Computed values

| formula | space group | system | method | remark | result | measured |
|---|---|---|---|---|---|---|
| perovskite cesium calcium fluoride | - | - | PBE+D3 | doubtful | theoretical direct band gap 7.110 eV | - |
| RhScO₃ | R3c, #161 | - | r2SCAN+rVV10 | - | ρ 5.91 g/cc; atomisation energy per atom 6.12 eV atom⁻¹ | - |
| IrRbCl₆ | R-3m, #166 | - | r2SCAN+rVV10 | - | ρ 3.92 g/cc; formation energy ΔEcp relative to the most competing phases 35 meV per atom; atomisation energy per atom 3.09 eV atom⁻¹ | - |
| Mg2Zn4S3Se3 | P3m1 | Al substituting for Zn (site 2 of 4), 1 in 12 | r²SCAN | - | substitutional energy 1.17 eV | - |
| dicalcium nitride | R-3m, #166 | - | r2SCAN+rVV10 | - | average volume per atom 23.7 A^3/atom | volume 24.02 Å³/atom (298 K, diffraction) |
| Rh₃Nb₅ | P-4m2, #115 | - | GGA-PBE | - | average volume per atom 16.6 A^3/atom | - |
| AgKF₂ | I4₁/amd, #141 | - | PBEsol, harmonic | - | lowest Γ-point optical phonon frequency (PBEsol, negative if imaginary) 61 cm^-1; highest Γ-point phonon frequency without LO-TO splitting (PBEsol) 311 cm^-1; PBEsol frequency of the softest cell-doubling mode (negative values denote imaginary modes) 43 cm^-1; PBEsol frequency of the most unstable phonon mode (negative, or 0 if no mode is unstable) 0 cm^-1; maximum phonon frequency (PBEsol) 381 cm^-1; centroid of the PBEsol phonon density of states 148 cm^-1 | - |
| rock-salt BaSe | Fm-3m | +1% biaxial strain in the (001) plane | GGA-PBEsol | - | GH 22.13 GPa; Hill-averaged Young's modulus 55.45 GPa; ΔE vs. the undeformed cell 1.968 meV per atom; average of the two in-plane principal stresses (tension taken as positive) 0.965 GPa; ν_VRH 0.253 | - |
| Mn₃Li₂Cl₂F₈ | Cm, #8 | - | r²SCAN | - | maximum local magnetic moment 4.00 μ_B; magnetic polarization J 0.00 T; E(lowest non-FM order) − E(FM) -47 meV per magnetic atom | - |
| ScAlMoO6 | P321 | - | r2SCAN+U | - | ρ 4.61 g/cc; formation energy ΔEcp relative to the most competing phases 74 meV per atom | - |
| NiLiSb | F-43m, #216 | - | r²SCAN | - | magnetic moment per atom 0.00 Bohr magnetons per atom | - |
| Cr₃FeO₆ | R3, #146 | - | r²SCAN | - | heat of formation -2.23 eV atom⁻¹ | - |
| W₂ZrO₆ | P4₂/mnm, #136 | - | r²SCAN | - | average volume per atom 11.7 A^3/atom | - |
| L12 Ni₃Ge | Pm-3m, #221 | - | r²SCAN | - | magnetic moment per atom 0.00 Bohr magnetons per atom | - |
| Ti₂Ac₂As₂O₃ | I4/mmm, #139 | - | r²SCAN | - | ρ 7.34 g/cc; atomisation energy per atom 5.99 eV atom⁻¹; N(EF) 0.208 per eV per atom | - |
| WTe₂CrO₁₂ | Pmm2, #25 | - | PET-MAD-S 1.6 (machine-learned potential) | - | average volume per atom 13.3 A^3/atom | - |
| TaAgS₃ | Cmcm, #63 | - | r²SCAN | - | magnetic moment per atom 0.00 Bohr magnetons per atom | - |
| Hg point defect in the Al₁₂Ga₂₀In₄N₃₆ host | - | - | VASP (PBE) | - | energy level above the valence-band maximum (VBM) 0.4844 eV; energy barrier for hole capture 0.303 eV; temperature position of the DLTS peak 273 K; photoluminescence (PL) transition energy 2.78 eV | - |
| NpMnF₆ | I4/m, #87 | - | r2SCAN+U | - | theoretical direct band gap 2.04 eV | - |
| molybdenum phosphide | P-6m2, #187 | (10-10)-plane biaxial strain: +4.5%, cell clamped out of plane | PET-OMat-S (machine-learned potential) | without LO-TO splitting | top zone-centre optical mode 351 cm^-1 | unstrained MoP (P-6m2): highest zone-centre phonon 409 cm⁻¹ (single crystal, Raman at room temperature) |
| chalcopyrite copper indium telluride | - | - | r2SCAN+rVV10 | - | ρ 6.04 g/cc; formation energy ΔEcp relative to the most competing phases -27 meV per atom; atomisation energy per atom 3.28 eV atom⁻¹ | density 6.1 g/cm³ (chalcopyrite), cohesive energy 2.78 eV per atom (heat of atomization) |
| CsBr | Pm-3m | on the lattice of CsCl | AM05 | - | ν_VRH 0.266; longitudinal sound speed in the polycrystalline material 3.002 km/s; aggregate shear-wave velocity VS 1.696 km/s; elastic-constant Debye temperature TD 171.4 K | unstrained CsBr (CsCl structure, Pm-3m): transverse speed of sound 1.393 km/s (polycrystal, derived from elastic constants and density, VRH average); unstrained CsBr (CsCl type, Pm-3m): longitudinal speed of sound 2.478 km/s (single crystal, 298 K, Hill average of single-crystal constants, ultrasonic pulse), Debye temperature 136.7 K (single crystal, 298 K, from elastic constants, Hill average of single-crystal constants, ultrasonic pulse); unstrained CsBr (cubic, Pm-3m): Poisson's ratio 0.26 (293 K, polycrystal average from single-crystal data) |
| Zr₁₁Te₈ | C2/m, #12 | - | r2SCAN+rVV10 | - | B0 50 GPa; modulus of rigidity (G) 29 GPa; tensile modulus 73 GPa | - |
| Ga₃Re | Cmmm, #65 | - | r²SCAN | - | root-mean-square Fermi speed ⟨v_F²⟩^(1/2) 1.84 10⁵ m/s | - |
| TiN on nitride planes Al·Al·Al·Al·Al·Al·Al·Al·Al·Al·Ga·Ga·Ga·Ga on GaN at −1% strain, In in channel plane 3 | - | - | Our DFT code (PBE) | planes in order from the GaN | sheet carrier density 21.4 10¹²/cm²; barrier height (mean) 1.76 eV; buckling of the flattest nitride plane 0.59 Å; depth of the two-dimensional electron system (2DES) 5.89 Å; intersubband spacing 1.04 eV | - |
| HfU₂ | P6/mmm, #191 | - | time-dependent LDA | - | energy loss at the strongest EEL peak by time-dependent density functional theory 15.8 eV | - |
| TaHf₂LuO₈ | Cmc2₁, #36 | - | GGA-PBEsol | - | magnetic moment per atom 0.00 Bohr magnetons per atom | - |
| V3NbN4 | Pm-3m | - | PET-OMat-S (machine-learned potential) | - | heat of formation -0.98 eV atom⁻¹ | - |
| Au₂HgS₂ | I-42d, #122 | - | r2SCAN+rVV10 | - | magnetic moment per atom 0.00 Bohr magnetons per atom | - |
| Sr2InTaO6 | I4/m | - | HSE | - | theoretical bandgap energy 5.92 eV | Sr2InTaO6 (P21/c): band gap 3.84 eV (powder, diffuse reflectance) |
| barium selenate | Pnma, #62 | - | r²SCAN | - | ρ 4.90 g/cc; formation energy ΔEcp relative to the most competing phases -149 meV per atom; atomisation energy per atom 4.53 eV atom⁻¹ | - |
| VBeLiO₄ | I-4, #82 | - | r²SCAN | - | average volume per atom 11.0 A^3/atom | - |